First-principles data

r2SCAN meta-GGA gives tetragonal Pd$_{2}$AuZn$_{5}$ (space group I4/mmm, tetragonal) an electric field gradient V$_{zz}$ at Pd of 6.23 ×10²¹ V/m², a Pd-site field-gradient asymmetry parameter of 0.00, a modulus of the palladium nuclear quadrupole coupling e²Qq/h of 99.5 MHz and a highest zero-field quadrupole resonance frequency of the Pd nuclei of 29.8 MHz.
r2SCAN meta-GGA gives monoclinic Mg$_{3}$Pd$_{2}$Pt$_{2}$ (space group C2/m, monoclinic) a Pd 4d orbital occupancy per atom of 9.6, a normalized first moment of the occupied Pd 4d projected density of states about E$_{F}$ of -3.03 eV, a Pt 5d orbital occupancy per atom of 9.4 and a normalized first moment of the occupied Pt 5d projected density of states about E$_{F}$ of -2.90 eV.
HSE06 hybrid DFT predicts that hexagonal AgCu (space group P6$_{3}$/mmc, hexagonal) has a lowest zone-center optical phonon frequency (negative if imaginary) of 81.44 cm-1.
r2SCAN meta-GGA gives NbVIr2 (space group P4/mmm) an electric field gradient V$_{zz}$ at Nb of -1.98 ×10²¹ V/m², a Nb-site field-gradient asymmetry parameter of 0.14, a modulus of the niobium nuclear quadrupole coupling e²Qq/h of 15.4 MHz, a highest zero-field quadrupole resonance frequency of the Nb nuclei of 2.56 MHz, an electric field gradient V$_{zz}$ at V of 1.81 ×10²¹ V/m² and a V-site field-gradient asymmetry parameter of 0.56.
r2SCAN+U+rVV10 predicts that Co(H2PO4)2·2H2O (space group P21/c) has a rigidity modulus of 26.4 GPa, an E-modulus of 68.0 GPa, a lateral contraction ratio ν of 0.29, a crystal density of 2.61 g/cm³, a modulus of hydrostatic compression of 47.8 GPa and a universal anisotropic index of 0.74.
r2SCAN with HSE06 band edges gives the point defect V$_{Zn}$ in orthorhombic Sr$_{2}$ZnO$_{3}$ (space group Pnma, orthorhombic) (at the defect's most favorable μ limit) (remark: further charges may be stable) an energy of formation for net charge +4 with the electron chemical potential at the VBM of 2.12 eV, an energy of formation for net charge +3 with the electron chemical potential at the VBM of 2.07 eV, an energy of formation for net charge +2 with the electron chemical potential at the VBM of 1.67 eV, an energy of formation for net charge +1 with the electron chemical potential at the VBM of 2.14 eV, an energy of formation for net charge 0 with the electron chemical potential at the VBM of 2.84 eV and an energy of formation for net charge -1 with the electron chemical potential at the VBM of 3.44 eV.
HSE06 hybrid DFT gives chalcopyrite copper gallium telluride (space group I$\bar{4}$2d, tetragonal) a calculated bandgap of 1.39 eV. When it is measured, the band gap is 1.2 eV.
r2SCAN+rVV10 gives orthorhombic SrGdCuSe$_{3}$ (space group Pnma, orthorhombic) a calculated bandgap of 1.33 eV.
SG4 predicts that BaCuSi (space group P-6m2) has a formation energy of -0.27 eV per atom.
r2SCAN with HSE06 band edges gives the point defect P$_{Si}$ in 27R-silicon carbide (3a site at x = 0, y = 0, z = 0.3, growth conditions giving the lowest defect formation energy) an energy of formation for net charge +1 with the electron chemical potential at the VBM of -1.38 eV and an energy of formation for net charge 0 with the electron chemical potential at the VBM of 1.48 eV.
HSE06 hybrid DFT predicts that the point defect Zn$_{i}$ in orthorhombic ordered Cd$_{0.25}$Zn$_{0.75}$O (space group Pmn2$_{1}$, orthorhombic) (remark: further charges may be stable) has an ε(2+/+) − E$_{v}$ of 1.89 eV, an E$_{c}$ − ε(2+/+) of 0.09 eV, an ε(+/0) − E$_{v}$ of 1.96 eV and an E$_{c}$ − ε(+/0) of 0.02 eV.
MACE-MPA-0 (machine-learned potential) predicts that rhombohedral Sr$_{2}$Al$_{3}$Zn (space group R$\bar{3}$m, rhombohedral) has a lowest zone-center optical phonon frequency (negative if imaginary) of 103.0 cm-1.
r2SCAN meta-GGA predicts that tetragonal Ti$_{2}$Ir$_{5}$GaB$_{2}$ (space group P4/mbm, tetragonal) has an unscreened plasma frequency of 3.47 eV, a root-mean-square Fermi velocity of 4.09 ×10⁵ m/s, a ρλ of 17.3 ×10⁻¹⁶ Ω m², an ω$_{p}$,min of 1.25 eV, a Drude plasma energy (maximum over directions) of 5.74 eV and a best-axis ρλ of 6.28 ×10⁻¹⁶ Ω m².
r2SCAN meta-GGA predicts that trigonal HfTa$_{2}$Cr$_{8}$Al (space group P3m1, trigonal) has an electric field gradient V$_{zz}$ at Hf of 8.75 ×10²¹ V/m², a Hf-site field-gradient asymmetry parameter of 0.00, a modulus of the hafnium nuclear quadrupole coupling e²Qq/h of 713 MHz, a highest zero-field quadrupole resonance frequency of the Hf nuclei of 153 MHz, an electric field gradient V$_{zz}$ at Al of -0.11 ×10²¹ V/m² and an Al-site field-gradient asymmetry parameter of 0.00.
r2SCAN meta-GGA predicts that recoil-free γ-ray resonance absorption by iron-57 in orthorhombic TiV$_{2}$Fe (space group Immm, orthorhombic) has a Fe IS vs. α-Fe of -0.32 mm/s, a Mössbauer quadrupole splitting of iron of 0.45 mm/s, an electric field gradient V$_{zz}$ at Fe of 2.40 ×10²¹ V/m² and a Fe-site field-gradient asymmetry parameter of 0.91.
r2SCAN with spin–orbit coupling predicts that monoclinic InSb$_{3}$S$_{6}$ (space group P2$_{1}$/m, monoclinic) has a r²SCAN energy gap with spin-orbit interaction of 1.31 eV.
DFT (PBEsol) predicts that orthorhombic ordered SrNiSi$_{2.5}$Ge$_{0.5}$ (space group Amm2, orthorhombic) has an average DOS within approximately ±0.4 eV of the Fermi level of 0.306 states/eV per atom, a G$_{VRH}$ of 60.46 GPa, a Hill-averaged Young's modulus of 150.2 GPa, a maximum zone-centre phonon frequency ω$_{max}$ of the modelled cell of 358.4 cm-1, an excess enthalpy over a mechanical mixture of I4mm SrNiSi$_{3}$ and I4mm SrNiGe$_{3}$ of 2.161 meV/atom and a Poisson's ratio (Voigt–Reuss–Hill average) of 0.242.
HSE06 hybrid DFT predicts that triclinic CsMg$_{6}$Al$_{5}$Te$_{14}$ (space group P1, triclinic) has a calculated bandgap of 3.01 eV.
r2SCAN meta-GGA predicts that the (100) surface of Th6Mn23-type Zr$_{6}$Fe$_{23}$ (space group Fm$\bar{3}$m, cubic) (4 Fe termination above 4 Fe and Zr) has a workfunction of 3.99 eV.
MACE-MPA-0 (machine-learned potential) gives Pb2Hg2S3Se (space group R3m) a cell volume per atom of 24.7 Å3/atom.
r2SCAN+rVV10 gives La3SnO (space group Cmmm) a La 5d partial density of states at the Fermi level per eV per La atom of 0.88, a La 4f partial density of states at the Fermi level per eV per La atom of 0.14, a Sn 5s partial density of states at the Fermi level per eV per Sn atom of 0.012, a Sn 5p partial density of states at the Fermi level per eV per Sn atom of 0.23 and an O 2p partial density of states at the Fermi level per eV per O atom of 0.056.
HSE06 hybrid DFT gives orthorhombic Ag$_{2}$VI$_{3}$O$_{11}$ (space group Pbca, orthorhombic) a cell parameter a of 7.131 Å, a length of lattice vector b of 35.478 Å and a unit-cell parameter c of 8.066 Å.
HSE06 hybrid DFT gives the neutral point defect Vac$_{O}$ (2-fold site) in monoclinic Mg$_{2}$V$_{2}$O$_{7}$ (magnesium pyrovanadate) (space group C2/m, monoclinic) (33-atom host supercell) an average outward breathing displacement of the defect's nearest neighbours of 0.440 Å and a maximum host-atom displacement of 0.449 Å.
r2SCAN meta-GGA gives cubic ordered Ga$_{0.75}$Al$_{0.25}$P (space group P$\bar{4}$3m, cubic) an electric field gradient V$_{zz}$ at Ga of -0.015 ×10²¹ V/m², a Ga-site field-gradient asymmetry parameter of 0.00, a modulus of the gallium nuclear quadrupole coupling e²Qq/h of 0.061 MHz, a highest zero-field quadrupole resonance frequency of the Ga nuclei of 0.030 MHz, an electric field gradient V$_{zz}$ at Al of 0.00 ×10²¹ V/m² and an electric field gradient V$_{zz}$ at P of -2.20 ×10²¹ V/m².
r2SCAN+rVV10 gives orthorhombic BaGa$_{2}$Se$_{4}$ (space group Cccm, orthorhombic) (absolute temperature 300 K) a phononic part of the thermal conductivity for heat flow along the crystallographic a axis of 4.1 W/mK, a lattice thermal conductivity κ$_{l}$ in the b direction of 1.9 W/mK and a κ$_{ph}$ ∥ c of 1.6 W/mK.
r2SCAN+rVV10 gives tetragonal Sr$_{2}$SbH (space group P4/nmm, tetragonal) an average on-site IFC (Sr) of 69 N/m, an average on-site IFC (Sb) of 68 N/m and an average on-site IFC (H) of 43 N/m.
r2SCAN+rVV10 with HSE06 band edges gives the point defect Y$_{i}$ in tetragonal YAgTe$_{2}$ (space group P$\bar{4}$2$_{1}$m, tetragonal) (remark: further charges may be stable) an ε(3+/2+) − E$_{v}$ of 0.87 eV, an E$_{c}$ − ε(3+/2+) of 0.58 eV, an ε(2+/+) − E$_{v}$ of 1.20 eV and an E$_{c}$ − ε(2+/+) of 0.25 eV.
r2SCAN meta-GGA predicts that tetragonal SrLaO$_{2}$ (space group I4$_{1}$/amd, tetragonal) has a smallest eigenvalue of the plasma frequency tensor of 4.48 eV, a ratio of the second-largest to the largest principal plasma energy of 1, a planar-surface α$_{s}$ of 36 %, a visible light transmittance of a film 10 nm thick of 89 %, a plasmonic quality factor −ε$_{1}$/ε$_{2}$ at 633 nm of 2.88 and a R(633 nm) of 74 %.
r2SCAN meta-GGA predicts that orthorhombic Sc$_{6}$Pt$_{5}$ (space group Immm, orthorhombic) has a C$_{11}$ of 181 GPa, a C$_{12}$ of 112 GPa, a C$_{13}$ of 77.3 GPa, a C$_{22}$ of 187 GPa, a C$_{23}$ of 110 GPa and a C$_{33}$ of 172 GPa.
r2SCAN meta-GGA gives rhombohedral Sr$_{3}$Pt$_{8}$Bi (space group R3m, rhombohedral) an electric field gradient V$_{zz}$ at Bi of 8.67 ×10²¹ V/m², a Bi-site field-gradient asymmetry parameter of 0.00, a modulus of the bismuth nuclear quadrupole coupling e²Qq/h of 88.5 MHz and a highest zero-field quadrupole resonance frequency of the Bi nuclei of 14.7 MHz.
r2SCAN meta-GGA predicts that BaSn2O3 (space group Imma) has a bulk modulus of 36 GPa.
HSE06 with spin–orbit coupling predicts that monoclinic Sr$_{2}$GaGeP (space group P2$_{1}$/m, monoclinic) has a σ/τ (no doping, third principal direction, T = 300 K) of 0.00053 ×10¹⁸ per Ω m s, a σ/τ (no doping, third principal direction, T = 600 K) of 0.058 ×10¹⁸ per Ω m s and a σ/τ (no doping, third principal direction, T = 900 K) of 0.33 ×10¹⁸ per Ω m s.